First-principles data

Compound & Symmetry & Case & Theory & Result & experiment \\
\hline
Rb$_{4}$KAu$_{5}$ & I4/m, tetragonal & - & DFT-PBE & mass per unit volume 5.13 g/cm³; E$_{hull}$ (compound itself excluded from the hull) 23 meV per atom; cohesive energy 2.17 eV atom⁻¹ & - \\
Lu$_{4}$IrAu$_{3}$ & Pm, monoclinic & no spin & DFT-r2SCAN & bulk modulus K 106 GPa & - \\
PtIBr & P-1 & - & r2SCAN+rVV10 & atomic volume 28.9 A^3/atom & - \\
KSrBiIBr & P4/nmm, tetragonal & - & r2SCAN+rVV10 & theoretical bandgap energy 0.00 eV & - \\
YbIr & Pm$\bar{3}$m, cubic & - & DFT-r2SCAN & enthalpy of formation -0.63 eV atom⁻¹ & - \\
RaYCuSe$_{3}$ & Cmcm, orthorhombic & - & DFT-r2SCAN & ΔE for loss of solid elemental Se 1.28 eV per Se atom; first-stage gravimetric selenium release capacity 6.4 % & - \\
L12 PdCu$_{3}$ & - & +1.6% biaxial strain in the (001) plane & CHGNet 0.3.0 (machine-learned potential) & softest optical mode frequency at q = 0 (negative if unstable) 103.5 cm⁻¹ & - \\
Fe$_{3}$Al$_{2}$Ge$_{3}$ & P$\bar{1}$, triclinic & - & DFT-HSE06 & theoretical direct band gap 0.43 eV & - \\
B2 HoMg & - & - & PBEsol, at 300 K with vibrations & PBEsol volume at room temperature including vibrational effects 26.19 A^3/atom & volume = 26.54 Å³/atom (diffraction) \\
B$_{2}$NP & P3m1, trigonal & +1.5% biaxial strain in the (0001) plane, other dimensions held & DFT (LDA) & theoretical bandgap energy 0.55 eV & - \\
LiCu$_{3}$ & Pm$\bar{3}$m, cubic & - & DFT-PBEsol & bulk modulus K 109 GPa & - \\
Cs$_{2}$Na$_{3}$InO$_{4}$ & Ibam, orthorhombic & - & DFT-r2SCAN & mass per unit volume 4.34 g/cm³; E$_{hull}$ (compound itself excluded from the hull) 45 meV per atom; cohesive energy 3.32 eV atom⁻¹ & - \\